DFT results

crystal; symmetry; case; method; remark; result; experiment
monoclinic silver chromium zirconium sulfide AgCrZrS₄; P2/m; at 300 K; r²SCAN; -; "median velocity of phonons carrying heat along the worst-conducting direction 1.2 km s⁻¹; median phonon scattering time for heat-carrying modes in the direction of poorest heat conduction 1.7 ps"; -
trigonal CsK₂O₈P₂Sc; P-3m1; -; r²SCAN; -; "average self-force constant of Cs 44 N/m; average self-force constant of K 47 N/m; average self-force constant of Sc 257 N/m; average self-force constant of P 1003 N/m; average self-force constant of O 318 N/m"; -
KTlWS4; P21/m; -; r2SCAN+rVV10; -; "E_above_hull 9 meV atom⁻¹; atomization energy per atom 4.28 eV per atom; crystallographic density Dx 4.72 g/cm^3; E_form (SOC) -0.820 eV per atom"; -
rhombohedral lanthanum cobalt hydride LaCoH₆; R-3m; -1.5% biaxial strain in the (0001) plane; r²SCAN; -; strain component in the direction normal to (0001) 0.977 %; -
harmunite (monocalcium ferrite); -; -; r2SCAN+U; -; bulk modulus B0 179 GPa; bulk modulus 181 GPa (synchrotron powder diffraction in a diamond anvil cell)
orthorhombic AsErSe; Pnma; -; r²SCAN; -; "centroid of the phonon DOS 136 1/cm; Debye temperature θD from the average phonon frequency 261 K; largest frequency gap in the phonon band structure 0 1/cm; zero-point vibrational energy 25.3 meV atom⁻¹; mass-specific isochoric heat capacity at 298 K 0.224 J/g·K"; -
β-Mg3As2; P-3m1; -; HSE06 with spin-orbit coupling where it matters, at 300 K; -; HSE06 density-of-states hole mass mdh 0.52 m0; -
orthorhombic hafnium arsenide Hf₃As₂; Pnma; -; r²SCAN; -; ρλ product along the least favorable axis 37.9 ×10⁻¹⁶ Ω m²; -
monoclinic AgSSeY; P2₁; -; r²SCAN; signs depend on the cell's orientation; "piezoelectric modulus d34 3.1 pC/N; piezoelectric modulus d36 -2.4 pC/N"; -
BaSrHgGe; F-43m; -; BEEF-vdW; -; volume 33.4 Å³/atom; -
RhAl; P213; -; GGA-PBEsol; -; volume 13.6 Å³/atom; -
Sn2Se3; P-3m1; -; r2SCAN+rVV10; -; ρλ product along the least favorable axis 38.7 ×10⁻¹⁶ Ω m²; -